First-principles data

crystal	symmetry	case	experiment	functional	remark	result
ScAsSe	No. 62	-	-	HSE06	-	calculated energy gap 0.42 eV
Y2Al3	Fdd2	-	-	r2SCAN	-	bulk modulus B0 74 GPa
TlSn2Br6	No. 12	-	-	r2SCAN+rVV10	-	intensity reflection coefficient at 450 nm 12 %; intensity reflection coefficient at 550 nm 15 %; intensity reflection coefficient at 633 nm 31 %; intensity reflection coefficient at 650 nm 34 %
YCu6Zn6	No. 71	-	-	r2SCAN	-	Fermi-level DOS projected onto Y 4d orbitals (per eV per Y atom) 1.42; Fermi-level DOS projected onto Cu 3d orbitals (per eV per Cu atom) 0.10; Fermi-level DOS projected onto Zn 3d orbitals (per eV per Zn atom) 0.008
AlGaTe3	No. 25	-	-	PET-OMAD-S (machine-learned potential)	without LO-TO splitting	highest phonon wavenumber at q = 0 (without LO–TO splitting) 357 cm⁻¹
K2Sn(OH)6	No. 148	free carriers (electrons)	-	r2SCAN + spin-orbit coupling	-	maximum power factor divided by relaxation time at 300 K 2.7 ×10¹⁰ W/(m K² s); maximum power factor divided by relaxation time at 600 K 7.6 ×10¹⁰ W/(m K² s); maximum power factor divided by relaxation time at 900 K 14 ×10¹⁰ W/(m K² s)
ZnS0.933O0.067	P63mc	random alloy	-	HSE06	-	calculated fundamental gap including spin–orbit effects 2.97 eV; calculated Eg bowing factor 6.24 eV
Rb2GeCl2F4	No. 12	-	-	r2SCAN	-	nearest-neighbour bond length d(Ge–F) 1.80 Å; nearest-neighbour bond length d(Ge–Cl) 2.32 Å; nearest-neighbour bond length d(Rb–F) 2.92 Å
CdSn4Te5	No. 71	-	-	r2SCAN+rVV10	-	mass density 6.60 g/cm3; energy above the convex hull of competing phases 26 meV per atom; E_coh 3.08 eV/atom; DOS(EF) 0.08 per eV per atom
GeO2	No. 141	-	GeO2 (rutile, P42/mnm): band gap = 4.6 eV (single crystal, spectroscopic ellipsometry)	PBE0@PBE	-	calculated energy gap 4.92 eV
ε-Ti2N(101) surface	No. 136	-	-	r2SCAN	-	work function 3.03 eV
SrPd	No. 63	-	-	r2SCAN	metallic, and in good metals electrons carry most of the heat	Wiedemann–Franz electronic thermal conductivity at 300 K 27 W m⁻¹ K⁻¹; K/μ 2.06; longitudinal sound velocity 3.44 km s⁻¹; vt 1.87 km s⁻¹; average elastic wave velocity vm 2.09 km s⁻¹; TD 207 K; minimum lattice thermal conductivity κ_min 0.44 W m⁻¹ K⁻¹